Computed values

When perovskite Mn2CrSbO6 is calculated with r²SCAN+U, the bulk modulus B is 194 GPa. When ZrSiS (P4/nmm) is measured, the bulk modulus is 141 GPa (tetragonal PbFCl-type, high-pressure synchrotron XRD). We ran optB88-vdW on ZrSiS (P4/nmm) and found that its bulk modulus B is 128 GPa. We ran r2SCAN on rhombohedral Al1 In3 P4 Te4 Zn4 (No. 160) and found that its bulk modulus B is 60 GPa. We ran r2SCAN on LiPdTe (F-43m) and found that its bulk modulus B is 72 GPa. We ran r2SCAN on tetragonal nickel beryllium germanide Ni4Be8Ge (No. 87) and found that its bulk modulus B is 168 GPa. When monoclinic manganese titanium vanadium selenide MnTiVSe4 (No. 8) is calculated with r2SCAN, the bulk modulus B is 60 GPa. When rhombohedral intermetallic NbCo3 (No. 166) is calculated with MACE-MPA-0 (machine-learned potential), the bulk modulus B is 234 GPa. We ran r²SCAN+U on orthorhombic As1 Bi1 Mn2 O6 (No. 62) and found that its bulk modulus B is 90 GPa. We ran r2SCAN on rhombohedral In1 Sb2 Te4 (No. 166) and found that its bulk modulus B is 25 GPa. When Ba3Mg7In2 (P2/m) is calculated with r2SCAN, the bulk modulus B is 26 GPa. We ran r2SCAN on barium tetragermanate-type BaSi4O9 (No. 150) and found that its bulk modulus B is 121 GPa. When tetragonal C4 Hf1 Si3 (No. 115) is calculated with SevenNet-0 (machine-learned potential) (remark: doubtful: the cell is unstable against strain in DFT), the bulk modulus B is 203 GPa. We ran PET-OMat-S (machine-learned potential) on tetragonal intermetallic Ba2SrCaCd (No. 123) and found that its bulk modulus B is 12 GPa. We ran PET-OMat-S (machine-learned potential) on orthorhombic iridium nickel germanide IrNiGe2 (No. 26) and found that its bulk modulus B is 150 GPa. When orthorhombic intermetallic CaNiZn4 (No. 51) is calculated with r2SCAN, the bulk modulus B is 68 GPa. We ran r2SCAN on monoclinic zinc vanadium oxide Zn4V2O9 (No. 4) and found that its bulk modulus B is 111 GPa. In the lab, Al2 Mn3 O12 Si3 (Ia-3d) shows a bulk modulus of 177.6 GPa (isothermal). When cubic Al2 Mn3 O12 Si3 (No. 230) is calculated with RPBE, the bulk modulus B is 146 GPa. When triclinic AgCN4H4 (No. 2) is calculated with r²SCAN+rVV10, the bulk modulus B is 32 GPa. We ran r2SCAN on TiTaNb6 (Amm2) and found that its bulk modulus B is 168 GPa. We ran SevenNet-l3i5 (machine-learned potential) on orthorhombic intermetallic Ti3Ga5 (No. 47) and found that its bulk modulus B is 103 GPa. When monoclinic intermetallic La3Mg7Al4 (No. 12) is calculated with r2SCAN, the bulk modulus B is 48 GPa. When tetragonal intermetallic TiCuAl2 (No. 123) is calculated with r2SCAN, the bulk modulus B is 127 GPa. When monoclinic Ca2 Mg1 O6 Te1 (No. 12) is calculated with PBEsol, the bulk modulus B is 132 GPa. When trigonal bismuth cadmium oxide Bi2CdO6 (No. 150) is calculated with r2SCAN, the bulk modulus B is 121 GPa.